Simulation summary

The (010) face of YTaN<sub>2</sub>O (space group Pmc2<sub>1</sub>, no. 26) (thickness t = 10.9 Å) was studied in HISS, where its calculated smallest direct gap equals 3.508 eV. In the lab, bulk YTaN2O (alloy, Pnma) shows a band gap of 2.1 eV (diffuse reflectance).

Yb(OH)3 (space group R-3) was studied in r2SCAN, where its volume equals 9.8 Å³/atom.

Within r2SCAN+rVV10 and r2SCAN, HgZnSe<sub>2</sub> (space group P-4m2, no. 115) (remark: signs depend on the cell's orientation) is found to have a piezoelectric stress coefficient (e15) of -0.51 C/m² and a piezoelectric stress coefficient (e31) of -0.19 C/m².

Within r2SCAN+U, the (10-1) face of CaLa<sub>2</sub>MoO<sub>6</sub> (space group P2<sub>1</sub>/c, no. 14) (top layer O, then O and O) is found to have a surface energy of 1.19 J/m2.

LuCuO<sub>3</sub> (space group Pnma, no. 62) was studied in r2SCAN, where its volume equals 10.8 Å³/atom.

Within MACE-MPA-0 (machine-learned potential), ZrCu<sub>2</sub>SiGe (space group Cmcm, no. 63) is found to have a bulk modulus of 139 GPa.

Ca<sub>2</sub>Au<sub>2</sub>AsSb (space group P3m1, no. 156) was studied in SevenNet-0 (machine-learned potential), where its energy of formation equals -0.84 eV/atom.

A Se vacancy (VSe) in NaSmSe<sub>2</sub> (space group R-3m, no. 166) was studied in r2SCAN+rVV10 with HSE06 band edges (remark: further charges may be stable), where its emission width at 300 K (hole capture at charge +1) equals 0.44 eV.

Within r2SCAN with HSE06 band edges, a F vacancy (VF) in cubic barium difluoride (space group Fm-3m, no. 225) is found to have a zero phonon line (hole capture at charge 0) of 6.89 eV, a mean phonon energy (hole capture at charge 0) of 28 meV and an emission peak if radiative (hole capture at charge 0) of 5.56 eV.

Within r2SCAN, δ-aluminum oxide hydroxide (space group Pmn2<sub>1</sub>, no. 31) is found to have a volume of 7.0 Å³/atom. Experimentally, AlO(OH) (Pmn21) has a volume of 7.05 Å³/atom (diffraction).

Within PBE0, perovskite potassium trifluorocuprate(II) (space group I4/mcm, no. 140) is found to have an energy of formation of -2.33 eV/atom.

Within r2SCAN+rVV10, Fr<sub>2</sub>Zn<sub>2</sub>S<sub>3</sub> (space group C2/m, no. 12) is found to have a volume of 27.7 Å³/atom.

Nb<sub>3</sub>Ru<sub>4</sub>Al (space group P4/mmm, no. 123) was studied in r2SCAN, where its states at the Fermi level per eV per atom of its element (Nb 4d) equals 0.64, its states at the Fermi level per eV per atom of its element (Ru 4d) equals 0.42 and its states at the Fermi level per eV per atom of its element (Al 3p) equals 0.12.

Within r2SCAN, PdPt<sub>2</sub>B (space group Pnma, no. 62) is found to have an energy of formation of -0.25 eV/atom.

Within MS-PBEl, the (111) face of AuCu3-type uranium trialuminide (thickness t = 9.7 Å) (remark: not the ground state) is found to have a net moment of 0.53 μB/atom.

Within r2SCAN, InAlSb2 (space group R3m) (+0.75% biaxial strain in the (0001) plane) is found to have a lattice constant a of 4.535 Å, a lattice constant c of 21.98 Å, a density of 4.903 g/cm³, a mean distance to the nearest neighbour of 2.722 Å, a shortest distance from Sb to its first shell of neighbours of 2.671 Å and a longest distance from Sb to its first shell of neighbours of 2.838 Å.

WFe<sub>5</sub> (space group P4/mmm, no. 123) was studied in r2SCAN, where its shear modulus equals 69.4 GPa, its Young's modulus equals 186 GPa, its Poisson ratio equals 0.34, its density equals 10.5 g/cm³, its hydrostatic bulk modulus equals 194 GPa and its universal anisotropy index equals 1.1.

tricalcium tellurate (space group R-3, no. 148) was studied in r2SCAN, where its isochoric specific heat at 298 K equals 0.562 J/(g K).

Within r2SCAN, NaEr(PO<sub>4</sub>)F (space group C2/m, no. 12) (at 300 kelvin) is found to have a frequency below which heat is carried in 100 nm grains (50%) of 66 cm-1 and a frequency below which heat is carried in 100 nm grains (90%) of 266 cm-1.

Within r2SCAN+U, Na<sub>2</sub>GaCrF<sub>8</sub> (space group Cmmm, no. 65) is found to have an electron mass (along c) of 2.1 m_e.

Within r2SCAN, the Ta/AlP(001) contact is found to have an interface energy of -0.31 J/m².

Within r2SCAN with HSE06 band edges, interstitial Ba (Ba<sub>i</sub>) in BaTi<sub>2</sub>F<sub>10</sub> (space group C2/c, no. 15) (remark: further charges may be stable) is found to have a transition level above valence band (+2/+1) of 3.93 eV and a transition level below conduction band (+2/+1) of 2.27 eV.

LaRuP<sub>2</sub> (space group P2<sub>1</sub>/m, no. 11) was studied in r2SCAN, where its colour CIELAB (L*) equals 73, its colour CIELAB (a*) equals 0.00, its colour CIELAB (b*) equals 6 and its colour CIELAB (C*) equals 6.

Ag2Sc2HfS6 (space group P-31m) was studied in r2SCAN + spin-orbit coupling (remark: The undoped crystal's own electrons and holes change the coefficient by 10 μV/K or more up to 10¹⁸ per cm³ at 900 K, and the second set's often at heavier doping and lower temperature too. Those values hang on the gap, and on giving electrons and holes the same relaxation time. r2SCAN usually makes a gap too narrow. HSE06 gives these bands a gap of 1.82 eV), where its undoped conductivity over relaxation time (600 K) equals 9.6e-05 ×10¹⁸ per Ω m s and its undoped conductivity over relaxation time (900 K) equals 0.0097 ×10¹⁸ per Ω m s.

Within r2SCAN, FeCoB2 (space group Pmn21) is found to have a unscreened plasma energy of free electrons of 2.97 eV, a least unscreened plasma energy over polarisations of 2.83 eV, a plasmonic quality −ε1/ε2 at 633 nm of 0.02, a sunlight absorbed by an opaque piece of 43 %, a daylight through a 10 nm film of 21 % and a width of hyperbolic range of 0.00 eV.

Within r2SCAN + spin-orbit coupling, free holes in Ag<sub>2</sub>MgScF<sub>7</sub> (space group Imm2, no. 44) (remark: The holes are so heavy that they may hop rather than move in bands, which the calculation assumes) is found to have a Seebeck coefficient at 900 K (doping 1e+18 per cm³) of 832 μV/K, a Seebeck coefficient at 900 K (doping 1e+19 per cm³) of 633 μV/K, a Seebeck coefficient at 900 K (doping 1e+20 per cm³) of 435 μV/K and a Seebeck coefficient at 900 K (doping 1e+21 per cm³) of 233 μV/K.

Neutral Xe at an interstitial site (Xe<sub>i</sub>) in Cd<sub>2</sub>Zn<sub>2</sub>S<sub>3</sub>Se (space group P3m1, no. 156) (32-atom simulation cell) was studied in r2SCAN, where its calculated widest gap near the Fermi level equals 0.542 eV and its calculated gap between filled and empty levels equals 0.542 eV.

Within r2SCAN, CaMgCu2 (space group R-3m) is found to have a reflectance (450 nm) of 63 %, a reflectance (550 nm) of 72 %, a reflectance (633 nm) of 74 % and a reflectance (650 nm) of 75 %.

Rh on the Ge site (RhGe) in non-crystalline Ge<sub>33.33</sub>O<sub>66.67</sub> (average over sites) was studied in HSE06 (remark: this method missed its lab check; a learned potential made the glass), where its vertical level above valence band (charge +1 to 0) equals 2.96 eV, its vertical level below conduction band (charge +1 to 0) equals 2.26 eV, its vertical level above valence band (charge 0 to +1) equals 0.38 eV, its vertical level below conduction band (charge 0 to +1) equals 4.85 eV, its vertical level above valence band (charge 0 to -1) equals 4.45 eV and its vertical level below conduction band (charge 0 to -1) equals 0.78 eV.

K2PbGeBr6 (space group R3) (at 6 GPa) was studied in HSE06, where its lowest optical phonon at the zone centre (negative if imaginary) equals 33.22 cm⁻¹.

Within r2SCAN+rVV10 shifted to the HSE06 gap, Pb2US4 (space group Pbam) is found to have a calculated onset above band gap of 0.20 eV, an onset of direct absorption at 10 per μm of 2.80 eV, a direct absorption at 589 nm of 0.78 per μm and an efficiency of an ideal solar cell 0.5 μm thick by direct absorption of 18.1 %.

Within r2SCAN, the (010) surface of Y4Rh3Zn (space group Pmmm) (ending in Y2Rh2 over Y2RhZn) is found to have a work function of 3.19 eV.